Task: estimate the PBEsol result for rhombohedral KNbO3 in R3m.
Answer: lattice constant a 5.657 Å, lattice constant c 6.946 Å, density 4.659 g/cm³, mean distance to the nearest neighbour 2.072 Å, shortest distance from K to its first shell of neighbours 2.754 Å and longest distance from K to its first shell of neighbours 2.914 Å
Experimentally, KNbO3 (perovskite type) has a density of 4.62 g/cm³ (X-ray cell volume).

Q: What does PBEsol give for rock-salt ZrC in Fm-3m?
A: The lattice constant a is 4.669 Å, the density is 6.738 g/cm³, the mean distance to the nearest neighbour is 2.334 Å and the mean distance from C to its 6 nearest neighbours is 2.334 Å.
As measured, it has a = 4.693 Å and a density of 6.73 g/cm³ (cubic, 293 K).

Task: estimate the PBEsol result for 2H-AgCoO₂ ((0001) in-plane biaxial strain of +1.5%).
Answer: lattice constant a 2.885 Å, lattice constant c 12.13 Å, density 7.550 g/cm³, mean distance to the nearest neighbour 1.956 Å, shortest distance from Co to its first shell of neighbours 1.907 Å and longest distance from Co to its first shell of neighbours 1.907 Å

Q: What does PBEsol give for famatinite Cu₃SbS₄?
A: The lattice constant a is 5.339 Å, the lattice constant c is 10.63 Å, the density is 4.827 g/cm³ and the mean distance to the nearest neighbour is 2.286 Å.
Measurements on it find a = 5.384, c = 10.762 Å (tetragonal famatinite, ceramic, 300 K, powder XRD) and a density of 4.66 g/cm³ (famatinite).

Task: estimate the PBE result for Co₄SiGe₃ in R3.
Answer: lattice constant a 6.505 Å and lattice constant c 7.894 Å

Q: What does PBE give for W₄MoN₅ in Amm2?
A: The lattice constant a is 2.901 Å, the lattice constant b is 2.871 Å and the lattice constant c is 24.84 Å.

Q: What does PBEsol give for In₂PAs in P-4m2?
A: The lattice constant a is 4.231 Å, the lattice constant c is 5.979 Å, the density is 5.206 g/cm³, the mean distance to the nearest neighbour is 2.576 Å and the mean distance from As to its 4 nearest neighbours is 2.619 Å.

Q: What does PBEsol give for rock-salt SrSe in Fm-3m?
A: The lattice constant a is 6.196 Å, the density is 4.653 g/cm³, the mean distance to the nearest neighbour is 3.098 Å and the mean distance from Sr to its 6 nearest neighbours is 3.098 Å.
When SrSe (Fm-3m) is measured, a = 6.246 Å (rock salt) and the density is 4.54 g/cm³.